Within r2SCAN, NbS [Pnma] is found to have a volume of 16 Å³/atom. As measured, NbS (P-6m2) has a volume of 15.55 Å³/atom (diffraction).

Within r2SCAN, SrN6 [Fddd] is found to have a volume of 15 Å³/atom.

rock-salt MgSe [Fm-3m] (at 2 GPa) was studied in PET-OMAD-S (machine-learned potential), where its volume equals 20 Å³/atom.

PtWS4 [R-3m] was studied in rev-vdW-DF2, where its volume equals 19 Å³/atom.

Sc5Te6 [C2/m] was studied in r²SCAN+rVV10, where its volume equals 27 Å³/atom.

Ru3P4 [I4_122] was studied in r²SCAN+rVV10, where its volume equals 14 Å³/atom.

Sn3GaN [Cmcm] was studied in HSE12s, where its volume equals 21 Å³/atom.

Cs2TlAs [Amm2] was studied in MACE-MPA-0 (machine-learned potential), where its volume equals 46 Å³/atom.